DFT results

When VNiIrGa in I-4m2 is calculated with r2SCAN, the unscreened plasma energy of free electrons is 2.91 eV, the least unscreened plasma energy over polarisations is 2.29 eV, the lowest plasmon is 16.96 eV, the sunlight absorbed by an opaque piece is 43 %, the daylight through a 10 nm film is 14 % and the width of hyperbolic range is 0.00 eV. We ran Stillinger-Weber (force field) on Hg6Cd3ZnS2Te8 in Cm, #8 and found that its transverse speed of sound in a polycrystal is 1.599 km/s and its elastic Debye temperature is 169.4 K. When IrSnSe in P21/c, #14 is calculated with r2SCAN, the mean electron effective mass is 2.10 m_e. We ran r2SCAN+rVV10 on C2H2Cs2N10 in P212121 and found that its volume is 14.2 Å³/atom. In the lab, C2H2Cs2N10 (P212121) shows a volume of 14.47 Å³/atom (200 K, diffraction). We ran r2SCAN on NaBaYB2O6 in R-3, #148 and found that its volume is 13.5 Å³/atom. When C6H7N3 in P21/c, #14 is calculated with r2SCAN+rVV10, the shear modulus is 4.4 GPa, the Young's modulus is 11.9 GPa, the Poisson ratio is 0.34, the density is 1.31 g/cm³, the hydrostatic bulk modulus is 11.8 GPa and the universal anisotropy index is 4.6. We ran HSEsol on Pt2NbMg in P4/mmm, #123 and found that its computed band gap is 0.00 eV. When VB2O4 in C2/c, #15 is calculated with HSE06, the electronic permittivity is 3.55, the refractive index is 1.88, the birefringence is 0.125, the reflectance below the gap is 0.094 and the electronic polarisability is 6.16 Å³ per formula unit. We ran r2SCAN+rVV10 on Ba (110)/BaF2 (111) (remark: this method failed a lab check: a work of adhesion's change between two substrates) and found that its work of separation is 0.45 J/m², its work of adhesion (at most twice the metal's surface energy) is 0.45 J/m² and its contact angle is 83 degrees. When Hf substituting for Zr in Zr2AgSe4 in I41/amd (1 in 8) is calculated with PET-OMat-S (machine-learned potential), the substitution energy is 0.13 eV. We ran r2SCAN on MoW2V in Immm, #71 and found that its absorption of a small sphere in water (400 to 700 nm) is 11 μm²/μm³ and its absorption of a small sphere in water (700 to 1350 nm) is 4.0 μm²/μm³. When C16H28N6O18P4Zn2 in P-1, #2 is calculated with r2SCAN+rVV10, the elastic constant (C44) is 18.3 GPa, the elastic constant (C55) is 7.7 GPa, the elastic constant (C66) is 15.9 GPa, the elastic constant (C14) is 0.3 GPa, the elastic constant (C15) is 0.9 GPa and the elastic constant (C16) is -5.7 GPa. When Sc2Pt3Ga5 in Cmc21 is calculated with r2SCAN, the volume is 16.8 Å³/atom. We ran r2SCAN on Ag2AuIn in I4/mmm and found that its mean Bader charge (Ag) is -0.01 e, its mean Bader charge (Au) is -0.62 e and its mean Bader charge (In) is 0.65 e. We ran r2SCAN on Sc8CoZn2 in C2/m and found that its largest spin moment within a sphere is 1.33 μB. When Heusler MnCo2Si in Fm-3m (-0.5% biaxial strain in the (001) plane) is calculated with PBEsol, the volume is 10.7 Å³/atom. As measured, unstrained MnCo2Si (Fm-3m) has a volume of 11.09 Å³/atom (diffraction). We ran r2SCAN+rVV10 on K4CePu3S8 in R-3m and found that its magnetisation is 0.43 T. When electron transport in IrSmSi3 in I4mm, #107 is calculated with HSE06, the Seebeck coefficient at 300 K (doping 1e+18 per cm³) is 4 μV/K, the Seebeck coefficient at 300 K (doping 1e+19 per cm³) is 4 μV/K, the Seebeck coefficient at 300 K (doping 1e+20 per cm³) is 4 μV/K and the Seebeck coefficient at 300 K (doping 1e+21 per cm³) is 4 μV/K. When Fe3Al2 in Fdd2 is calculated with r2SCAN, the formation energy is -0.15 eV/atom. When Be2Sn2AsP3 in C2 is calculated with r2SCAN's bands fitted to HSE06's (with spin-orbit coupling), the band gap of the bands used, in HSE06 with spin-orbit coupling is 1.45 eV. We ran r2SCAN on Ga2Au2HfLa in P-6m2, #187 and found that its interband ε2 (0.5 eV) is 41, its interband ε2 (0.75 eV) is 23, its interband ε2 (1 eV) is 21, its interband ε2 (1.25 eV) is 27, its interband ε2 (1.5 eV) is 24 and its interband ε2 (2 eV) is 15. When SnPb2STe2 in P3m1, #156 (external pressure of 3 GPa) is calculated with CHGNet 0.3.0 (machine-learned potential), the lowest optical phonon at the zone centre (negative if imaginary) is 27.50 cm⁻¹. We ran r2SCAN on In4AuRhSr2 in Amm2, #38 and found that its elastic constant (C11) is 83.9 GPa, its elastic constant (C12) is 56.2 GPa, its elastic constant (C13) is 29.1 GPa, its elastic constant (C22) is 103 GPa, its elastic constant (C23) is 40.0 GPa and its elastic constant (C33) is 63.7 GPa. We ran r2SCAN + SOC on holes in the valence band of lanarkite (Pb2O5S) and found that its Seebeck coefficient at 300 K (doping 1e+18 per cm³) is 714 μV/K, its Seebeck coefficient at 300 K (doping 1e+19 per cm³) is 515 μV/K, its Seebeck coefficient at 300 K (doping 1e+20 per cm³) is 318 μV/K and its Seebeck coefficient at 300 K (doping 1e+21 per cm³) is 125 μV/K.